First-principles data

compound & space group & case & functional & remark & result & lab value \\
\hline
W$_2$Fe$_5$SiB$_2$ & P4/mbm, tetragonal & neutral missing B atom, B-rich & DFT-r2SCAN & - & defect formation energy 1.90 eV & - \\
chromium thiochloride & - & isolated sheet, two layers, turned 180°, Cl over Cr & r²SCAN+rVV10+SOC & doubtful & electron affinity 5.65 eV & - \\
CsTl2NbTe4 & I-42m & - & DFT-HSE06 & - & energy of formation -0.60 eV per atom & - \\
Mg4Ag3In2 & C2/m & - & DFT-r2SCAN & - & states at the Fermi level per eV per atom of its element (Ag 4d) 0.038; states at the Fermi level per eV per atom of its element (In 5s) 0.074; states at the Fermi level per eV per atom of its element (In 5p) 0.55 & - \\
RbTlBa$_2$Cl$_6$ & R3, rhombohedral & - & DFT-PBEsol & - & static permittivity 7.4 & - \\
Ti$_3$SnN & Cmcm, orthorhombic & - & DFT-r2SCAN & - & bulk modulus 147 GPa & - \\
Li$_2$ZrF$_6$(10$\bar{1}$0)/GeF$_2$(101) stack & - & - & r²SCAN+rVV10 & - & work of separation 0.354 J/m²; shortest distance across 1.95 Å; interface dipole 0.0724 eV & - \\
Pd$_2$AsTe & P2$_1$/c, monoclinic & - & DFT-r2SCAN & - & states at the Fermi level 0.48 per eV per atom & - \\
Ba$_2$Ag$_2$Zn$_3$ & C2/m, monoclinic & - & DFT-r2SCAN & - & states at the Fermi level per eV per atom of its element (Ba 5d) 0.97; states at the Fermi level per eV per atom of its element (Ag 4d) 0.043; states at the Fermi level per eV per atom of its element (Zn 3d) 0.006 & - \\
Ni$_2$FePdO$_6$ & R3, rhombohedral & at 300 K & r²SCAN+U & metallic, and in good metals electrons carry most of the heat; the lattice part leaves out scattering by electrons, so may be too high & lattice thermal conductivity (a) 15 W/(m K); lattice thermal conductivity (b) 15 W/(m K); lattice thermal conductivity (c) 15 W/(m K) & - \\
Zn$_2$(SeO$_3$)Cl$_2$ & P2$_1$/c, monoclinic & - & r²SCAN+rVV10 & - & hole mass (at 7° from [101]) 2.5 m_e; hole mass (at 7° from [10−1]) 4.5 m_e; hole mass (along b) 12 m_e & - \\
NaBi2Sb3O11 & Pn-3 & - & DFT-r2SCAN & - & volume 12.7 Å³ per atom & volume = 12.58 Å³/atom (293 K, diffraction) \\